Computed values

r²SCAN+rVV10 gives PdV2Se4S2 (C2/m, #12) a bulk modulus of 45 GPa. r²SCAN+rVV10 predicts that Ba3Zn2As4 (barium zinc arsenide) (C2/m, #12) has a bulk modulus of 47 GPa. DFT-PBEsol predicts that Cs2CaMgAs2 (P-4m2) has a bulk modulus of 23 GPa. DFT-r2SCAN gives intermetallic Hf3Ag2 (I4/mmm, #139) a bulk modulus of 119 GPa. DFT-PBEsol gives VNbWC3 (I4mm) a bulk modulus of 330 GPa. DFT-r2SCAN gives intermetallic Sc2ZrRh3 (P4/mmm, #123) a bulk modulus of 142 GPa. DFT-r2SCAN predicts that La2NiPdGe4 (lanthanum nickel palladium germanide) (Amm2, #38) has a bulk modulus of 98 GPa. DFT-r2SCAN gives kagome CoSn a bulk modulus of 111 GPa. r²SCAN+rVV10 gives Ni5SiTe2 (I4/mmm, #139) a bulk modulus of 53 GPa. DFT-r2SCAN predicts that CaY2Co (C2/m) has a bulk modulus of 34 GPa. DFT-r2SCAN gives GaRhS3 (gallium rhodium sulfide) (Pnma, #62) a bulk modulus of 46 GPa. When TbN (Fm-3m) is measured, the bulk modulus is 176 GPa (high-pressure X-ray powder diffraction to 43 GPa). rev-vdW-DF2 predicts that NaCl-type terbium mononitride has a bulk modulus of 168 GPa. DFT-r2SCAN predicts that YNi3P2 (yttrium nickel phosphide) (C2/m, #12) has a bulk modulus of 170 GPa. DFT-r2SCAN gives Ba2IrAuGe (barium iridium gold germanide) (P4/nmm, #129) a bulk modulus of 36 GPa. HSE06+D3(BJ) gives Bi4Te4SeS (P2/m) a bulk modulus of 43 GPa. DFT-r2SCAN predicts that intermetallic Rb2Au5In3 (C2/m, #12) has a bulk modulus of 50 GPa. r²SCAN+rVV10 predicts that BaYbCdSb2 (barium ytterbium cadmium antimonide) (Cmc21, #36) has a bulk modulus of 41 GPa. HSE12s gives PdIn2 (I4/mcm) a bulk modulus of 83 GPa. DFT-r2SCAN predicts that SrNi2Ge (strontium nickel germanide) (Pmmn, #59) has a bulk modulus of 72 GPa. DFT-r2SCAN gives Sc4CTe2Se (P2/m, #10) a bulk modulus of 86 GPa. DFT-r2SCAN predicts that intermetallic Sr3Mg2Zn (P4/mmm, #123) has a bulk modulus of 23 GPa. PET-OMat-S (machine-learned potential) gives ZrTa3Si3Ge (Pm, #6) a bulk modulus of 167 GPa. MACE-MPA-0 (machine-learned potential) gives NdCuIn3 (I4mm) a bulk modulus of 66 GPa. DFT-r2SCAN predicts that Cu2GeSe3 (Cmc21) has a bulk modulus of 67 GPa.